- Ba3ZnRu2O9 (space group P-3m1), at 300 K: r²SCAN κL along a 4.4 W m-1 K-1, κph ∥ b 4.4 W m-1 K-1, lattice thermal conductivity along the c axis 4.0 W m-1 K-1
- Tb2OSeF2 (space group P63/m), at 600 K: r²SCAN lattice heat conductivity 1.8 W m-1 K-1, isotopically pure lattice thermal conductivity 1.8 W m-1 K-1, lattice thermal conductivity including grain-boundary scattering (100 nm grains) 1.6 W m-1 K-1, lattice contribution to the thermal diffusivity 0.74 mm²/s, isochoric volumetric heat capacity 2.49 MJ/(m³ K), specific-heat-weighted anharmonic phonon linewidth in percent of frequency 4.3
- potassium cuprate(III) (space group Cmcm), at 600 K: r²SCAN κL along a 0.89 W m-1 K-1, κph ∥ b 1.5 W m-1 K-1, lattice thermal conductivity along the c axis 6.7 W m-1 K-1
- tetragonal lutetium pyrogermanate, at 600 K: r²SCAN lattice heat conductivity 2.6 W m-1 K-1, isotopically pure lattice thermal conductivity 2.6 W m-1 K-1, lattice thermal conductivity including grain-boundary scattering (100 nm grains) 2.1 W m-1 K-1, lattice contribution to the thermal diffusivity 0.85 mm²/s, isochoric volumetric heat capacity 3.01 MJ/(m³ K), specific-heat-weighted anharmonic phonon linewidth in percent of frequency 4.2
- copper zinc silicon selenide (space group I-4), at 600 K: r²SCAN κL along a 2.2 W m-1 K-1, κph ∥ b 2.2 W m-1 K-1, lattice thermal conductivity along the c axis 2.2 W m-1 K-1
- CuGaI4 (space group I-4), at 300 K: r2SCAN+rVV10 κL along a 0.68 W m-1 K-1, κph ∥ b 0.68 W m-1 K-1, lattice thermal conductivity along the c axis 1.1 W m-1 K-1
- CaSmCuO3Cl (space group P4/nmm), at 300 K: r²SCAN κL along a 4.4 W m-1 K-1, κph ∥ b 4.4 W m-1 K-1, lattice thermal conductivity along the c axis 0.79 W m-1 K-1
- Cu2(PO4)(OH) (space group P21/c), at 300 K: r²SCAN lattice heat conductivity 1.1 W m-1 K-1, isotopically pure lattice thermal conductivity 1.1 W m-1 K-1, lattice thermal conductivity including grain-boundary scattering (100 nm grains) 1.0 W m-1 K-1, isochoric volumetric heat capacity 2.44 MJ/(m³ K)
- MgNiPdO4 (space group Imma), at 600 K: r2SCAN+U κL along a 13 W m-1 K-1, κph ∥ b 19 W m-1 K-1, lattice thermal conductivity along the c axis 13 W m-1 K-1
- CaYAgSe3 (space group P21/m), at 300 K: r²SCAN κL along a 1.1 W m-1 K-1, κph ∥ b 1.5 W m-1 K-1, lattice thermal conductivity along the c axis 0.96 W m-1 K-1
- Cr2VSe4 (space group C2/m), at 300 K: r²SCAN lattice heat conductivity 8.7 W m-1 K-1, isotopically pure lattice thermal conductivity 9.0 W m-1 K-1, lattice thermal conductivity including grain-boundary scattering (100 nm grains) 5.7 W m-1 K-1, lattice contribution to the thermal diffusivity 4.4 mm²/s, isochoric volumetric heat capacity 1.97 MJ/(m³ K), specific-heat-weighted anharmonic phonon linewidth in percent of frequency 0.67
- Cs2Co3S4 (space group Ibam), at 300 K: r²SCAN lattice heat conductivity 2.1 W m-1 K-1, isotopically pure lattice thermal conductivity 2.1 W m-1 K-1, lattice thermal conductivity including grain-boundary scattering (100 nm grains) 1.7 W m-1 K-1, lattice contribution to the thermal diffusivity 1.4 mm²/s, isochoric volumetric heat capacity 1.57 MJ/(m³ K), specific-heat-weighted anharmonic phonon linewidth in percent of frequency 1.5
- CaAl2Si2-type BaCd2As2, at 300 K: r2SCAN+rVV10 lattice heat conductivity 3.7 W m-1 K-1, isotopically pure lattice thermal conductivity 3.7 W m-1 K-1, lattice thermal conductivity including grain-boundary scattering (100 nm grains) 2.2 W m-1 K-1, lattice contribution to the thermal diffusivity 2.5 mm²/s, isochoric volumetric heat capacity 1.48 MJ/(m³ K), specific-heat-weighted anharmonic phonon linewidth in percent of frequency 2.6; vs measured: thermal conductivity 2.83 W/(m K) (polycrystal, 295 K, laser flash)
- BaSb (space group P-6m2), at 300 K: r2SCAN+rVV10 lattice heat conductivity 2.1 W m-1 K-1, isotopically pure lattice thermal conductivity 2.1 W m-1 K-1, lattice thermal conductivity including grain-boundary scattering (100 nm grains) 1.5 W m-1 K-1, lattice contribution to the thermal diffusivity 2.2 mm²/s, isochoric volumetric heat capacity 0.95 MJ/(m³ K), specific-heat-weighted anharmonic phonon linewidth in percent of frequency 1.7
- Ca2InRuO6 (space group P21/c), at 300 K: r²SCAN κL along a 4.8 W m-1 K-1, κph ∥ b 4.8 W m-1 K-1, lattice thermal conductivity along the c axis 4.8 W m-1 K-1
- Ba3LaIrO6 (space group R-3c), at 300 K: r²SCAN κL along a 3.6 W m-1 K-1, κph ∥ b 3.6 W m-1 K-1, lattice thermal conductivity along the c axis 5.4 W m-1 K-1
- aluminium sulphide (space group R-3c), at 300 K: r²SCAN κL along a 9.4 W m-1 K-1, κph ∥ b 9.4 W m-1 K-1, lattice thermal conductivity along the c axis 13 W m-1 K-1
- Zn5TeSe4 (space group I-4m2), at 600 K: r²SCAN lattice heat conductivity 5.0 W m-1 K-1, isotopically pure lattice thermal conductivity 5.1 W m-1 K-1, lattice thermal conductivity including grain-boundary scattering (100 nm grains) 3.1 W m-1 K-1, lattice contribution to the thermal diffusivity 2.9 mm²/s, isochoric volumetric heat capacity 1.72 MJ/(m³ K), specific-heat-weighted anharmonic phonon linewidth in percent of frequency 2.7
- Cu2InCrO4 (space group P-3m1), at 300 K: r2SCAN+U lattice heat conductivity 32 W m-1 K-1, isotopically pure lattice thermal conductivity 33 W m-1 K-1, lattice thermal conductivity including grain-boundary scattering (100 nm grains) 14 W m-1 K-1, lattice contribution to the thermal diffusivity 12 mm²/s, isochoric volumetric heat capacity 2.62 MJ/(m³ K), specific-heat-weighted anharmonic phonon linewidth in percent of frequency 0.98
- La3BeInS7 (space group P63), at 300 K: r²SCAN lattice heat conductivity 1.8 W m-1 K-1, isotopically pure lattice thermal conductivity 1.8 W m-1 K-1, lattice thermal conductivity including grain-boundary scattering (100 nm grains) 1.2 W m-1 K-1, lattice contribution to the thermal diffusivity 1.1 mm²/s, isochoric volumetric heat capacity 1.62 MJ/(m³ K), specific-heat-weighted anharmonic phonon linewidth in percent of frequency 2.6
- Cd2ZnO3 (space group Imm2), at 300 K: r²SCAN κL along a 12 W m-1 K-1, κph ∥ b 9.0 W m-1 K-1, lattice thermal conductivity along the c axis 9.9 W m-1 K-1
- FeSb2Se4 (space group C2/m), at 300 K: r2SCAN+rVV10 lattice heat conductivity 1.2 W m-1 K-1, isotopically pure lattice thermal conductivity 1.2 W m-1 K-1, lattice thermal conductivity including grain-boundary scattering (100 nm grains) 1.0 W m-1 K-1, lattice contribution to the thermal diffusivity 0.76 mm²/s, isochoric volumetric heat capacity 1.58 MJ/(m³ K), specific-heat-weighted anharmonic phonon linewidth in percent of frequency 4.3
- CaNi2O4 (space group P2/c), at 600 K: r2SCAN+U lattice heat conductivity 3.8 W m-1 K-1, isotopically pure lattice thermal conductivity 3.8 W m-1 K-1, lattice thermal conductivity including grain-boundary scattering (100 nm grains) 3.2 W m-1 K-1, lattice contribution to the thermal diffusivity 1.1 mm²/s, isochoric volumetric heat capacity 3.44 MJ/(m³ K), specific-heat-weighted anharmonic phonon linewidth in percent of frequency 4.4
- α-praseodymium metaborate, at 300 K: r²SCAN κL along a 7.5 W m-1 K-1, κph ∥ b 3.6 W m-1 K-1, lattice thermal conductivity along the c axis 4.2 W m-1 K-1